{"formula": "silicon carbide", "sg": "Imm2, no. 44", "case": "at a pressure of 10 GPa", "xc": "PBEsol", "atomic volume [A^3/atom]": 10, "observed": "SiC (24-layer polytype, R3m) at ambient pressure: volume 10.37 Å³/atom (diffraction)"}
{"formula": "CuIn4", "sg": "Im-3m", "xc": "PET-OMat-S (machine-learned potential)", "atomic volume [A^3/atom]": 25}
{"formula": "CaZn3Ga", "sg": "I4mm, no. 107", "xc": "r2SCAN", "atomic volume [A^3/atom]": 19}
{"formula": "ScMo2B4", "sg": "Immm, no. 71", "xc": "r2SCAN", "atomic volume [A^3/atom]": 10}